Simulation summary

compound, space group, case, functional, calculated band gap [eV], experiment
rhombohedral BaCN2, R-3c, -, HSE06 hybrid DFT, 3.28, -
tetragonal TiSiC2, P-4m2, lattice parameters set to GeSiC2 values, DFT (PBEsol), 0.49, -
Hf2Rh3Zn3, P4mm, -, DFT (PBE), 0.00, -
GaP, -, -, HSE06@PBE, 2.26, "band gap = 2.25 eV (zincblende, 300 K)"
orthorhombic Al3PS3, Pmm2, -, HSE06 hybrid DFT, 2.68, -
LiB13C2, Imma, -, GW (G₀W₀@r2SCAN), 3.67, -
CuAu-ordered Ga2PAs, -, -, HSE03, 1.75, "Ga2PAs (alloy, F-43m): band gap = 2.0 eV (300 K)"
cubic KTaF6, Fm-3m, -, DFT (PBE), 6.52, -
Be2NCl, I-42d, -, r2SCAN meta-GGA, 3.88, -
half-Heusler TiCoSb, -, at 2 gigapascals, GW (G₀W₀@PBE), 1.43, -
rhombohedral In3AlN4, R-3m, -, PBE0, 2.48, -
trigonal Sn2GeAs2, P-3m1, -, r2SCAN meta-GGA, 0.00, -
orthorhombic Cs2V2HCl5, Amm2, -, r2SCAN+U+rVV10, 3.30, -
NaGd(SO4)2·H2O, P3221, -, r2SCAN+rVV10, 4.83, -
orthorhombic NbNS, Pmmn, -, r2SCAN+D3, 0.63, -
Mg3TeSeS, Cc, -, DD-RSH-CAM with spin-orbit coupling, 4.25, -
tetragonal KCo2Sb2, I4/mmm, -, DFT (PBEsol), 0.00, -
K3AuO, Pm-3m, -1.5% biaxial strain in the (001) plane, DFT (PBEsol), 0.41, -
tetragonal Tl2AuInS4, I4/mcm, -, HSEsol, 0.58, -
monoclinic Ba2LaBiO6, P21/c, -, HSE06 hybrid DFT, 3.54, Ba2LaBiO6 (C2/m): band gap = 1.6 eV (optical absorption)
Pd2S3Cl, C2/m, -, HSE06 hybrid DFT, 1.13, -
A15 Cr3Si, -, -, r2SCAN meta-GGA, 0.00, "band gap = 0 eV (A15, metallic, no gap)"
monoclinic Hg8Br3Cl, Cm, -, r2SCAN+D3, 1.33, -
orthorhombic TiFeGe, Pnma, -, r2SCAN meta-GGA, 0.00, -
monoclinic BiNbO4, Cc, -, r2SCAN+rVV10, 3.37, BiNbO4 (phase not stated): band gap = 2.6 eV
AcCuNb2O7, P2/m, -, HSE06 hybrid DFT, 2.45, -
rhombohedral AgTaO3, R-3c, -, DFT (PBEsol), 1.76, -
orthorhombic TlF, Pbcm, -, HSEsol, 3.55, -
rock-salt SrS, Fm-3m, -, r2SCANh, 3.42, band gap = 4.1 eV (298 K)
TlAlSBr2, P21, -, r2SCAN+rVV10, 3.20, -
CsCl-type AuZn, -, -, DFT (PBE), 0.00, "band gap = 0 eV (CsCl type, a metal, no gap)"
orthorhombic TaV2W3(010) surface, Cmmm, 6.7 Å thin film, DFT-LDA, 0.00, -